DFT results

r²SCAN predicts that Co4Ga3Al in P4/mmm has an elastic stiffness C11 of 254 GPa, an elastic stiffness C12 of 151 GPa, an elastic stiffness C13 of 138 GPa, an elastic stiffness C33 of 322 GPa, an elastic stiffness C44 of 130 GPa and an elastic stiffness C66 of 141 GPa.

PBEsol predicts that CaLaCu2As2 in P-3m1, no. 164 has a c33 of 104.0 GPa, a c44 of 45.75 GPa, a Poisson's ratio from the Hill-averaged bulk and shear moduli of 0.239, a polycrystalline longitudinal sound velocity of 4.859 km s⁻¹, an aggregate shear-wave velocity V_S of 2.844 km s⁻¹ and a θ_D from elastic constants of 345.6 K.

HSE06 predicts that V3SiC in Cmcm has a mean density of states in a window of roughly ±0.2 eV centred on E_F of 0.448 states/eV per atom.

r2SCAN+rVV10 gives NaLi2YP2 in P-3m1, no. 164 a volume per atom of 17.4 Å³ per atom.

r²SCAN gives Co8Pd in I4/mmm, no. 139 a CIE 1976 lightness of 84.

G0W0 from r2SCAN, with spin-orbit coupling where it matters, at 300 K gives orthorhombic CaBi2Ta2O9 a m*_DOS (holes, G0W0) of 6.95 mₑ.

r²SCAN predicts that Ca4CuAgN2 in Amm2 has a worst-axis ρ_0λ of 827 ×10⁻¹⁶ Ω m².

r²SCAN predicts that Ti4Ru3Pd in Pmmm, no. 47 has a Ti-3d N(E_F) per eV per Ti atom of 0.95, a Ru-4d N(E_F) per eV per Ru atom of 0.32 and a Pd-4d N(E_F) per eV per Pd atom of 0.73.

r²SCAN predicts that GdFeON in Pca21, no. 29 has an electron DOS effective mass of 3.9 mₑ, an effective DOS N_c (T = 300 K) of 1.9e+20 per cm³, a gap to the next-higher conduction band in the same spin channel of 0.25 eV, a hole effective mass of 6.0 mₑ, a DOS effective mass m*_DOS (holes) of 12 mₑ and a N_v at 300 K of 1.1e+21 per cm³.

r²SCAN predicts that LaFeRuSi2 in I-4m2, no. 119 has a shear modulus μ of 63.1 GPa, a Young's modulus of 161 GPa, a ν of 0.27, a mass density of 6.72 g/cm³, a modulus of hydrostatic compression of 116 GPa and a universal elastic anisotropy index of 1.1.

r²SCAN gives K3B6O10Cl in R3m, no. 160 a powder d_eff of 0.75 pm/V, a maximum second-order NLO coefficient d for co-polarized fundamental and SH waves of 1.06 pm/V and a Miller δ of 0.266 pm/V.

r2SCAN+rVV10 gives Tl2ReCl5F in I4mm, no. 107 a Re spin moment magnitude (with SOC) of 1.29 μ_B.

r²SCAN predicts that a (0001)-oriented surface of Bi2TeF4 in R-3m, no. 166 (remark: perhaps lowered by a distortion) has a surface energy σ of 0.33 J/m^2.

r2SCAN+rVV10 predicts that Tl2ScSbTe4 in P2/m, no. 10 has an EFG V_zz (Sc) of -0.37 ×10²¹ V/m², a Sc-site field-gradient asymmetry parameter of 0.28, a magnitude of the Sc quadrupole coupling constant of 1.94 MHz, a highest ν_NQR(Sc) of 0.413 MHz, an EFG V_zz (Sb) of 2.79 ×10²¹ V/m² and a Sb-site field-gradient asymmetry parameter of 0.69.

r²SCAN predicts that orthorhombic Cu2GeSe3 in Imm2, no. 44 has a worst-axis ρ_0λ of 277 ×10⁻¹⁶ Ω m².

r2SCAN+rVV10 shifted to the HSE06 gap predicts that K3NaMgCl6 in R-3c, no. 167 has a direct absorption edge (α = 1 μm⁻¹) of 6.72 eV, a calculated onset energy in excess of the band gap E_g of 0.08 eV, a direct absorption edge (α = 10 μm⁻¹) of 7.39 eV, an α_dir(589 nm) of 0.00 per μm and an ideal solar cell efficiency η (thickness L = 0.5 μm, direct absorption) of 0.0 %.

r²SCAN predicts that Na3Pd3Cd2 in P-62m, no. 189 has a reflectance at a wavelength of 450 nm of 58 %, a reflectance at a wavelength of 550 nm of 56 %, a reflectance at a wavelength of 633 nm of 60 % and a reflectance at a wavelength of 650 nm of 61 %.

r²SCAN gives Hf4Pd in I4/mmm, no. 139 a wavelength of the dip in R(λ) of 430 nm and a reflectivity at the bottom of the spectral dip of 41 %.

r²SCAN gives W2MoC3 in Cm, no. 8 a volume per atom of 10.4 Å³ per atom.

MACE-MPA-0 (machine-learned potential) predicts that ordered Cd0.8Hg0.2O in I4/m, no. 87 has an E_f of -0.97 eV per atom.

r²SCAN gives Y2O2(O2) in P-3m1 a volume per atom of 13.6 Å³ per atom. In experiments on Y2O2(O2) (P21/c), the volume is 17.16 Å³/atom (diffraction).

r²SCAN predicts that Hf3O3N2 in Cm, no. 8 has a maximum longitudinal piezoelectric stress coefficient of 0.31 C/m², a maximum longitudinal piezoelectric strain coefficient of 1.7 pC/N, a largest shear piezoelectric strain coefficient of 3.6 pC/N, an absolute hydrostatic piezoelectric constant d_h of 1.0 pC/N, a longitudinal g_max of 13.0 mV m/N and a maximum thickness-mode electromechanical coupling coefficient k_t² of 0.2 %.

r²SCAN predicts that CaAl2P2 in P63/mmc, no. 194 (600 K) has a frequency at which the normalised accumulated lattice thermal conductivity reaches 50% of 116 cm^-1 and a frequency at which the normalised accumulated lattice thermal conductivity reaches 90% of 209 cm^-1.

PBEsol+DMFT gives Co substituting for Ni in CrMn2Ni in Fm-3m (1 in 8) a long-time d-shell moment in the paramagnet (maximum over sites) of 1.866 μ_B and a maximum equal-time d-shell moment of 2.666 μ_B.